crystal; space group; case; theory; remark; result; lab value
amorphous Si0.4N0.4O0.2; -; interstitial hydrogen atom (H_i); HSE06 hybrid DFT; "this method failed its lab check in oxides; a learned potential made the glass; the carrier often lies away from the defect"; SD of the (+1/0) level above E_V over sites 0.54 eV; -
ScAlO3; R-3; -; r2SCAN meta-GGA; -; "stiffness matrix element C11 384 GPa; stiffness matrix element C12 174 GPa; stiffness matrix element C13 124 GPa; stiffness matrix element C33 348 GPa; stiffness matrix element C44 112 GPa; stiffness matrix element C14 12.9 GPa"; -
Ba2PdH6; Cmce; -; r2SCAN meta-GGA; -; "mean Bader charge on barium atoms 1.47 e; mean Bader charge on palladium atoms -0.09 e; mean Bader charge on hydrogen atoms -0.47 e"; -
TaIrRuAl; R3m; -; HISS; -; electronic density of states near the Fermi level (within about 0.4 eV) 0.740 states/eV per atom; -
Ba(BrO3)2; C2/c; electrons in the conduction band; r2SCAN+SOC; -; "peak relaxation-time-normalized power factor at room temperature 15 ×10¹⁰ W/(m K² s); peak relaxation-time-normalized power factor at 600 K 25 ×10¹⁰ W/(m K² s); peak relaxation-time-normalized power factor at 900 K 32 ×10¹⁰ W/(m K² s)"; -
Nb5Te; Cmmm; -; r2SCAN meta-GGA; -; "mean Bader charge on niobium atoms 0.22 e; mean Bader charge on tellurium atoms -1.08 e"; -
LiO2; Pbca; -; r2SCAN meta-GGA; -; formation energy -0.93 eV atom⁻¹; -
NbZr5N6; P4/mmm; -; DFT (PBEsol); without LO-TO splitting; highest Γ-point phonon frequency 597 cm⁻¹; -
TeSe; P1; tellurium vacancy defect (Vac_Te), site 1a at 0 0 0, in the growth that favours it most; r2SCAN+rVV10 with HSE06 band edges; further charges may be stable; "formation energy in the +2 charge state with the Fermi level at the valence band maximum 1.11 eV; formation energy in the +1 charge state with the Fermi level at the valence band maximum 1.42 eV; formation energy in the 0 charge state with the Fermi level at the valence band maximum 1.31 eV; formation energy in the -1 charge state with the Fermi level at the valence band maximum 1.64 eV; formation energy in the -2 charge state with the Fermi level at the valence band maximum 1.78 eV"; -
InPS4; I-4; -; revPBE+D3; -; volume per atom 22.9 Å³ per atom; volume = 23.87 Å³/atom (diffraction)
Au3In2Ga; C2/c; -; r2SCAN meta-GGA; -; "optical dielectric constant (real part, 633 nm) -30; Im(ε) at 633 nm 20"; -
SrHOCl(11-20) surface; P63mc; 10.3 Å film; HSE06 hybrid DFT; -; E_surf 0.43 J m⁻²; -